Simulation summary

Q: What does r²SCAN give for Ti8MoWCo6 [I4/mmm] (on the lattice of Ti8MoWRh6)?
A: The mean distance to the nearest neighbour is 2.679 Å and the mean distance from the Co site to its 14 nearest neighbours is 2.860 Å.

Task: estimate the r²SCAN result for orthorhombic Ba2BN2F [Pnma, no. 62].
Answer: formation energy -1.97 eV/atom

Q: What does r²SCAN give for monoclinic CaBiBF10 [P21/c, no. 14]?
A: The hydrostatic bulk modulus is 29.5 GPa.

Task: estimate the DD-RSH-CAM result for monoclinic HfZnSiO5 [C2/c, no. 15].
Answer: calculated smallest direct gap 7.706 eV

Q: What does r²SCAN give for orthorhombic Pd3Ni2Ti [Cmmm, no. 65]?
A: The elastic constant (C11) is 255 GPa, the elastic constant (C12) is 154 GPa, the elastic constant (C13) is 155 GPa, the elastic constant (C22) is 259 GPa, the elastic constant (C23) is 152 GPa and the elastic constant (C33) is 262 GPa.

Task: estimate the r²SCAN result for Y2Cu2In3 [C2/m].
Answer: elastic constant (C11) 123 GPa, elastic constant (C12) 56.2 GPa, elastic constant (C13) 51.1 GPa, elastic constant (C22) 122 GPa, elastic constant (C23) 65.8 GPa and elastic constant (C33) 124 GPa

Task: estimate the r²SCAN result for cubic BiK3O3 [I-43m, no. 217].
Answer: largest longitudinal e 0.01 C/m², largest longitudinal d 0.4 pC/N, largest shear d 0.8 pC/N, size of hydrostatic d 0.0 pC/N, largest longitudinal g 7.5 mV m/N and largest thickness coupling k2 0.0 %

Q: What does r²SCAN give for Gd2VO2Se2 [R-3m]?
A: The formation energy is -2.67 eV/atom.

Task: estimate the r²SCAN result for cubic Al7Cu16Ho6 [Fm-3m, no. 225].
Answer: formation energy -0.41 eV/atom

When Ti4O7 (P-1) is measured, the volume is 10.57 Å³/atom (diffraction).
Task: estimate the HSE06 result for triclinic tetratitanium heptoxide (Ti4O7) [P-1, no. 2].
Answer: volume 10.7 Å³/atom

Task: estimate the r2SCAN+rVV10 result for triclinic AgCeI6 [P-1, no. 2].
Answer: states at Fermi level with spin-orbit coupling 0.34 per eV per atom

Task: estimate the r2SCAN+U result for MnVF4 [Cmmm].
Answer: bulk over shear modulus 3.28, longitudinal sound speed 5.98 km/s, transverse sound speed 2.78 km/s, mean sound speed 3.13 km/s, Debye temperature 398 K and minimum lattice thermal conductivity 1.2 W/(m K)

Q: What does r²SCAN give for a film of largely disordered CdHf on HfO2, with 2 O/nm² at the interface (remark: a learned potential made the glass; this method failed its lab check)?
A: The effective work function is 3.541 eV.

Task: estimate the r²SCAN result for the (11-26) surface plane of hexagonal Ta2ZrB6 [P6/mmm, no. 191].
Answer: work function 4.08 eV

Task: estimate the PET-MAD-S 1.6 (machine-learned potential) result for cubic K2NaP [Fm-3m, no. 225].
Answer: lowest optical phonon at the zone centre (negative if imaginary) -28.86 cm⁻¹

Task: estimate the r2SCAN+rVV10 result for trigonal Ga2Mn2S5 [P-3m1, no. 164] (at T = 300 K).
Answer: lattice thermal conductivity 4.8 W/(m K), isotopically pure lattice thermal conductivity 4.9 W/(m K), lattice thermal conductivity in 100 nm grains 3.1 W/(m K), lattice thermal diffusivity 2.5 mm²/s, isochoric heat capacity 1.90 MJ/(m³ K) and heat capacity weighted anharmonic linewidth percent of frequency 3.5

Q: What does r²SCAN give for the (001) surface plane of tetragonal Al3Co7 [P4/mmm, no. 123]?
A: The surface energy is 2.38 J/m2.

Task: estimate the PBEsol result for orthorhombic Hf3B4 [Immm, no. 71] (at a pressure of 10 GPa).
Answer: calculated band gap 0.00 eV

Task: estimate the HSE06+SOC result for holes in tetragonal ZrAg4Se4 [I-42m, no. 121].
Answer: highest power factor over relaxation time (with a coefficient of at least 100 microvolt per K, 300 K) 10 ×10¹⁰ W/(m K² s)

Task: estimate the r2SCAN+rVV10 result for tetragonal SnAlSe2 [I4/mcm, no. 140].
Answer: field gradient Vzz (Se) 2.64 ×10²¹ V/m² and field gradient's asymmetry (Se) 0.66

Task: estimate the r²SCAN result for a neutral Vac(Y) center in rhombohedral TlYNa2Br6 [R3, no. 146] (40-atom host supercell).
Answer: largest shift of a host atom 1.245 Å

Q: What does PBEsol give for the (11-20) surface plane of trigonal Cu2Ag [P3112, no. 151] (8.4 Å thick layer)?
A: The surface energy is 1.49 J/m2.

Q: What does HSE06 give for Li4OBrI [I4mm]?
A: The formation energy is -1.70 eV/atom.

Task: estimate the r²SCAN result for an O(i) center in beta-silicon nitride (remark: the host may rearrange around O_i(-2)).
Answer: metastable transition level above valence band (-1/-2) 1.82 eV